Computed values

r2SCAN meta-GGA run on hexagonal CaPt (P6₃/mmc) finished: volume = 24.1 Å³ per atom
r2SCAN meta-GGA run on HfZrOs4 (P-3m1) finished: volume = 16.6 Å³ per atom
DFT-LDA run on cubic Al₄SbAs₃ (P-43m) finished: volume = 23.8 Å³ per atom
r2SCAN meta-GGA run on Co2Si (Pnma) finished: volume = 10.4 Å³ per atom; vs experiment: volume 10.89 Å³/atom (diffraction)
GGA-PBEsol run on hexagonal Zr₃Nb₂Ga₃ (P6₃/mcm) finished: volume = 18.4 Å³ per atom
GGA-PBEsol run on rock-salt SrS (Fm-3m) finished: volume = 26.6 Å³ per atom; vs experiment: volume 27.14 Å³/atom (diffraction)
r2SCAN meta-GGA run on rhombohedral Li₃N (R-3m) finished: volume = 8.9 Å³ per atom; vs experiment: Li3N (P6/mmm): volume 11.36 Å³/atom (diffraction)
GGA-PBE run on tetragonal HgCdTe₂ (P-4m2) finished: volume = 36.3 Å³ per atom
r2SCAN meta-GGA run on monoclinic Cs₂Rb₂MoO₅ (C2) finished: volume = 21.8 Å³ per atom
HSE06+D3 run on orthorhombic GaTaTe₄ (Cmc2₁) finished: volume = 25.6 Å³ per atom
r²SCAN+rVV10 run on Lu2C2Te (C2/m) finished: volume = 18.2 Å³ per atom
r²SCAN+rVV10 run on tetragonal Cs₆Te₂BrCl (P4mm) finished: volume = 49.5 Å³ per atom
PET-OMAD-S (machine-learned potential) run on orthorhombic TlGaSeTe (Fmmm) finished: volume = 27.6 Å³ per atom
r²SCANh run on Ra2LaBiO6 (P-3m1) finished: volume = 21.0 Å³ per atom
GGA-PBE run on GeC7 (P-43m) finished: volume = 7.2 Å³ per atom
GGA-PBEsol run on rhombohedral SrSi₂ (R-3m) finished: volume = 24.3 Å³ per atom; vs experiment: SrSi2 (P4332): volume 23.04 Å³/atom (diffraction)